r2SCAN gives Y₄Ti₃GeO₁₄ [R-3m] a m_e* of 2.20 m_0.
r2SCAN gives Y₂SiO₅ [P2₁/c] a one-dimensional rms displacement of Y atoms at 298 K of 0.067 Å, a one-dimensional rms displacement of Si atoms at 298 K of 0.062 Å and a one-dimensional rms displacement of O atoms at 298 K of 0.084 Å.
r2SCAN+rVV10, with independent particles gives In4SbS8 [F-43m] an optical constant k of the film at 193 nm of 2.09 and a n (film, λ = 193 nm) of 2.20.
r2SCAN predicts that Sr2Hf7O16 [R-3] has an ε_s of 18.
r2SCAN gives ScTi₂Cu₄(101) surface [I4/mmm] (terminated by Cu over Ti) a half the trace of the surface stress tensor (tensile positive) of 1.7 N/m.
r2SCAN+U gives Sr₃LaNi₂O₈ [Amm2] an incompressibility of 134 GPa.
r2SCAN gives Y₂FeSi₂ [C2/m] a calculated E_gap of 0.0 eV.
optB88-vdW gives C₆H₁₀Cl₄N₄Pt [P-1] (2 GPa) a m_e* of 2.38 m_0.
r2SCAN+U predicts that BaErMn2O5 [P4/nmm] has a C11 of 347 GPa, a C12 of 92.1 GPa, a C13 of 58.5 GPa, a C33 of 169 GPa, a C44 of 55.7 GPa and a C66 of 63.6 GPa.
r2SCAN predicts that D022 VAl₃(101) surface (terminated by half a layer of Al over Al and V) has a surface energy of 2.0 J/m².
r2SCAN gives catamarcaite Cu₆GeWS₈ (remark: signs depend on the cell's orientation) a piezoelectric constant e15 of 0.00 C/m², a piezoelectric constant e31 of -0.02 C/m² and a piezoelectric constant e33 of 0.00 C/m².
r2SCAN gives MgNbRu₂ [P4/mmm] a calculated E_gap of 0.0 eV.
revTPSS predicts that δ′-NbN has a cell volume per atom of 11 Å³ per atom. In experiments on it, the volume is 10.55 Å³/atom (diffraction).
DD-RSH-CAM predicts that a P_Si center in forsterite (Mg₂SiO₄) [Pnma] has a (+/-) charge transition level above the VBM of 7.64 eV and a (+/-) charge transition level below the CBM of 1.47 eV.
r2SCAN predicts that LiNi₂Sn [Fm-3m] has a Ni 3d electron count per atom (filled states) of 9.0, a nickel 3d band centre (filled states only, Fermi level at zero) of -1.75 eV, a Sn 5s electron count per atom (filled states) of 1.4, a tin 5s band centre (filled states only, Fermi level at zero) of -8.44 eV, a Sn 5p electron count per atom (filled states) of 3.3 and a tin 5p band centre (filled states only, Fermi level at zero) of -3.73 eV.
r2SCAN+rVV10 predicts that Bi₈Se₃ [R-3m] has a modulus of rigidity of 19.5 GPa, a modulus of elasticity of 49.8 GPa, a Poisson's ratio ν of 0.28, a density of 8.91 g cm⁻³, a bulk modulus (K) of 33.8 GPa and a universal elastic anisotropy (A_U) of 2.1.